First-principles data

crystal; symmetry; system; lab value; theory; remark; result
Cu₂InScSe₃S; P1; -; -; PBEsol; without LO-TO splitting; highest zone-center phonon frequency 346 cm⁻¹
La₄YCu₅; P4/mmm; -; -; r2SCAN; -; "shear modulus 23.5 GPa; Young's modulus 62.3 GPa; Poisson ratio 0.33; density 6.79 g/cm³; hydrostatic bulk modulus 59.4 GPa; universal anisotropy index 0.02"
Ni₂RhGe; P4/mmm; -; -; r²SCAN + SOC; -; spin magnetisation 0.23 T
Tb₃Os; Pnma; -; -; r2SCAN; -; "permittivity at 633 nm (ε1) 3.7; permittivity at 633 nm (ε2) 21"
cadmium sulphide; P3m1; -; CdS (wurtzite, P63mc): band gap 2.42 eV (at Γ); HSE06; -; calculated band gap 2.16 eV
CsRbCu₂Se₂; P2₁/m; -; -; r²SCAN+rVV10; -; "hole mass (along b) 0.23 m_e; hole mass (along c) 8.0 m_e"
ScIn2S4; Imma; at 300 K; -; r2SCAN; "metallic, and in good metals electrons carry most of the heat; the lattice part leaves out scattering by electrons, so may be too high"; "electronic thermal conductivity by Wiedemann Franz at 300 K 4.5 W/(m K); lattice thermal conductivity (a) 1.8 W/(m K); lattice thermal conductivity (b) 1.4 W/(m K); lattice thermal conductivity (c) 1.5 W/(m K)"
TlVO(SO₄)₂; P2₁2₁2₁; -; -; r²SCAN shifted to the HSE06 gap; -; "refractive index at 589 nm (along a) 2.06; refractive index at 589 nm (along b) 1.90; refractive index at 589 nm (along c) 1.98"
B1 zinc oxide; -; [001] axis strained by +1.5%, remaining dimensions unchanged; -; PET-OMat-S (machine-learned potential); -; "energy relative to the unstrained cell 1.346 meV/atom; uniaxial stress, positive in tension 2.792 GPa"
Ag₂ZrTeO₆; R-3; p-type conduction; -; r²SCAN + SOC; -; "Seebeck coefficient at 900 K (doping 1e+18 per cm³) 884 μV/K; Seebeck coefficient at 900 K (doping 1e+19 per cm³) 686 μV/K; Seebeck coefficient at 900 K (doping 1e+20 per cm³) 488 μV/K; Seebeck coefficient at 900 K (doping 1e+21 per cm³) 291 μV/K"
MnFe₄Ge₃; Pm; -; -; r2SCAN; -; net magnetic moment 0.00 μB per atom
InGaS2; I4/mcm; Hg substituting for Ga, 1 in 8; -; AM05; -; density of states within about 0.4 eV of the Fermi level 0.204 states/eV per atom
trimethylamine borane; R3m; -; volume 8.25 Å³/atom (150 K, diffraction); r²SCAN+rVV10; -; volume 7.6 Å³ per atom
TiNi14Sn; P4/mmm; -; -; r2SCAN; -; states at Fermi level with spin-orbit coupling 1.14 per eV per atom
TiMoSi₂; Pmn2₁; -; -; SevenNet-0 (machine-learned potential); -; volume 14.4 Å³ per atom
AlTi4W5; P4/mmm; -; -; SevenNet-0 (machine-learned potential); "doubtful: it relaxed to a cell whose proportions differ from the given one's by over 8%; without LO-TO splitting"; highest zone-center phonon frequency 330 cm⁻¹
dolomite-type SrSn(BO₃)₂; -; -; -; r2SCAN; -; "mean phonon frequency (Sr) 131 cm-1; mean phonon frequency (Sn) 212 cm-1; mean phonon frequency (B) 902 cm-1; mean phonon frequency (O) 504 cm-1"
ZrMnFe; Imma; -; -; r2SCAN; -; "resistivity times mean free path along worst axis 16.6 ×10⁻¹⁶ Ω m²; spin polarisation of current 42 %"
In₂Ga₃As₃S₃; Pmm2; electrons in the conduction band; -; r²SCAN + SOC; -; "highest power factor over relaxation time (with a coefficient of at least 100 microvolt per K, 300 K) 1.4 ×10¹⁰ W/(m K² s); highest power factor over relaxation time (with a coefficient of at least 100 microvolt per K, 600 K) 3.9 ×10¹⁰ W/(m K² s); highest power factor over relaxation time (with a coefficient of at least 100 microvolt per K, 900 K) 14 ×10¹⁰ W/(m K² s)"
Ba2ScZrSe6; Fm-3m; -; -; r²SCAN+rVV10; -; "interband ε2 (3 eV) 8.8; interband ε2 (5 eV) 6.4"
Ag₃SbS₄; I-42m; -; -; r2SCAN; -; "electrons per atom (filled shells, Ag 4d) 9.8; band centre from the valence band top (filled shells, Ag 4d) -3.13 eV; electrons per atom (filled shells, Sb 5s) 1.4; band centre from the valence band top (filled shells, Sb 5s) -11.06 eV; electrons per atom (filled shells, Sb 5p) 2.4; electrons per atom (filled shells, S 3p) 4.8"
K₂NaAlP₂; Ibam; neutral K vacancy (V_K), at the K-rich extreme; -; r²SCAN+rVV10; -; unrelaxed formation energy 2.26 eV
hexagonal SrIn₂P₂ (10-10) covered by cubic TiNiSn (110); -; -; -; r²SCAN+rVV10; -; "work of separation 1.80 J/m²; shortest distance across 2.17 Å; interface dipole 1.25 eV"
Ta₂Nb₂GeSi; P4mm; -; -; HSE06; -; lowest optical phonon at the zone centre (negative if imaginary) 71.85 cm⁻¹